Compound	Symmetry	Functional	Remark	Formation energy per atom [eV per atom]	lab value
Ca2LaN2	R-3m, #166	GGA-PBEsol	-	-1.03	-
Mg4Cd3Hg3S2Se8	Pm, #6	WC	-	-0.72	-
Ti15S28	P312, #149	r2SCAN+D4	-	-1.54	-
CsTlO	C2/m, #12	r2SCAN+rVV10	-	-1.13	-
La2NpS5	Pnma, #62	r²SCAN	-	-2.34	-
MgCdHg2Te4	P4mm, #99	BEEF-vdW	-	-0.22	-
Ba2GdInSe5	Cmc21, #36	LAK	-	-1.86	-
PdCu2Sn2	P-6m2, #187	RPA@r2SCAN	-	-0.18	-
TaV3C2N2	P3m1, #156	HSE	doubtful: it includes the strain energy of another functional's geometry	-0.64	-
CaAl2Cu4	I4/mmm, #139	PET-OMAD-S (machine-learned potential)	-	-0.24	-
Ti2CoGe	Pmc21, #26	MS-B86bl	doubtful: it includes the strain energy of another functional's geometry	-0.53	-
MgPd	P4/mmm, #123	r²SCAN	-	-0.72	-
Mg2TiAu3	P4/mmm, #123	r²SCAN	-	-0.55	-
NbV4CrAu2	P-4m2, #115	r²SCAN	-	-0.06	-
Sc3Hf6Co8	P4/m, #83	r²SCAN	-	-0.33	-
AgIn(SO4)2	R-3, #148	r²SCAN	-	-1.41	-
LiCaN	Pca21, #29	r²SCAN	-	-0.73	LiCaN (Pnma): formation enthalpy = -217 kJ/mol (powder, high-temperature oxide melt drop solution calorimetry)
Na2ZnSiO4	Pc	r2SCAN+rVV10	-	-2.38	-
CaNb2O(P4O13)(P2O7)	C2/m, #12	r²SCAN	-	-2.59	-
Ti3Si	Pm-3n, #223	revTPSS	doubtful: it includes the strain energy of another functional's geometry	-0.51	-
Pt5RhSe12	C2/m, #12	r2SCAN+rVV10	-	-0.44	-
Hf2Au2CuZnAl2	P-4m2, #115	GGA-PBEsol	-	-0.37	-
CuGeO3	Pmma, #51	HSE	-	-1.33	-
Hf6CrMn3Ga2N2	Imma	r²SCAN	-	-0.81	-